DFT results

Al2Sr3O5Cl2 (#19) by HSE06 → calculated band gap 5.9 eV
RbLuSe2O8 (#12) by r²SCAN → hole effective mass at 7° from [10−1] 4.3 mₑ, hole mass along the b-axis 6.6 mₑ, hole effective mass at 4° from [101] 17 mₑ
Ni7Co (#187) by r²SCAN → N(E) within ~0.4 eV of EF 1.341 states/eV per atom, spin polarization P close to the Fermi level -78.91 %, largest local magnetic moment (spin contribution) 2.054 μB
Hf6SeS5 (#189) by r²SCAN → mass per unit volume 10.46 g/cm³, mean nearest-neighbor separation 2.604 Å, lattice parameter a 5.808 Å, unit-cell edge length c 7.120 Å, mean nearest-neighbour (NN) distance of selenium for a coordination number of 6 2.683 Å, mean nearest-neighbour (NN) distance of sulfur for a coordination number of 6 2.620 Å
feldspar-type Ga2SrSi2O8 by r²SCAN → me* at 16° from a 0.48 mₑ, effective electron mass m*e (⊥ to that direction) 0.47 mₑ
(100)-oriented InCu2Se2S surface (#36) by r²SCAN → E_vac − EF 5.7 eV
Ti5NbMn4 (P4/mmm) by r²SCAN → atomic volume 14 Å³ per atom
YAgS2O8 (#11) by r²SCAN → band gap pressure coefficient 15.2 meV/GPa, calculated slope of Eg versus the natural logarithm of volume -0.60 eV, bulk modulus under hydrostatic loading 39.4 GPa
ReCs2Br6 (#225) by HSE06 → calculated band gap 2.7 eV
ilmenite-type MnGeO3, start: HSE06 by G0W0 from HSE06 → Eg (G0W0/HSE06) 4.72 eV, spin-conserving Eg^dir (G0W0/HSE06) 4.80 eV, energy separation between spin-up and spin-down conduction band minima from one-shot GW on HSE06 0.00 eV, valence band edge spin splitting (HSE06+G0W0) 0.00 eV
TiCu2F8 (#12) by r2SCAN+rVV10 → ΔHf -2.6 eV/atom
C5H9N2O4P (P21) by r2SCAN+rVV10 → atomic volume 9 Å³ per atom [expt.: volume 9.61 Å³/atom (120 K, diffraction)]